LiBePO4 in Pna21 was studied in GW (G0W0 from r2SCAN), where its theoretical band gap equals 10.2 eV. Within DFT (r2SCAN), RhAs2 in P21/c is found to have a formation energy of -0.6 eV/atom. Within PET-MAD-S 1.6 (machine-learned potential), TiWCuAl in F-43m is found to have a lowest optical phonon at the zone centre (negative if imaginary) of 167.6 cm⁻¹. La5Ge3 in P63/mcm was studied in r2SCAN+rVV10, where its volume equals 30 Å³/atom. Within DFT (r2SCAN), Cs2Nb2B2O9 in Cm is found to have a volume of 16 Å³/atom. Mg8PbGe3 in Pm-3m was studied in DFT (PBEsol), where its shear modulus (Hill average) equals 37.27 GPa, its Young's modulus (Hill average) equals 89.28 GPa, its highest zone-centre vibration of the computed cell equals 319.6 cm⁻¹, its energy of mixing from Mg2Pb and Mg2Ge in the Fm-3m structure equals 16.9 meV/atom, its Poisson's ratio (Hill average) equals 0.198 and its longitudinal speed of sound in a polycrystal equals 5.112 km/s. HfZrN2S in P3m1 was studied in DFT (r2SCAN), where its magnetic moment equals 0.0 μB/atom. Within DFT (PBE), In2AlSb3 in I-4m2 (remark: doubtful) is found to have a shear modulus (Hill average) of 20.69 GPa, a Young's modulus (Hill average) of 52.82 GPa, an elastic constant C11 of 69.80 GPa, an elastic constant C12 of 20.41 GPa, an elastic constant C13 of 28.97 GPa and an elastic constant C33 of 58.28 GPa. Within DFT (PBE), PrSeI in Pnma is found to have a density of 6.14 g/cm³. A two-dimensional structure of Pt2STe was studied in DFT-LDA, where its density of states within about 0.2 eV of the Fermi level equals 0.579 states/eV per atom. ZrPtS4 in P3m1 was studied in PBE+D3(BJ), where its lattice constant a equals 3.588 Å and its lattice constant c equals 10.96 Å. Measurements on ZnO (F-43m) find a band gap of 3.27 eV (zinc blende). Within rSCAN, ZnO in F-43m is found to have a theoretical band gap of 1.1 eV. Experimentally, ZnTe (F-43m) at ambient pressure has a volume of 28.22 Å³/atom (diffraction). sphalerite ZnTe (at p = 1.5 GPa) was studied in DFT (PBEsol), where its volume equals 27 Å³/atom. As measured, CaCrO4 (I41/amd) has a bulk modulus of 103.7 GPa (powder, energy-dispersive X-ray diffraction in a diamond anvil cell). zircon-type CaCrO4 was studied in DFT (PBEsol), where its bulk modulus equals 78 GPa. Within DFT (r2SCAN), AgBiSbAs5P8 in Pnma is found to have a volume of 27 Å³/atom. LuFe2Si2 in I4/mmm (wavelength: 633, thickness: 10) was studied in PBEsol, for the best-conducting or the mean polarisation (remark: above a zero of ε1 at 1.68 eV that is too damped to count), where its energy of the lowest plasmon for the best-conducting or the mean polarisation equals 18.61 eV.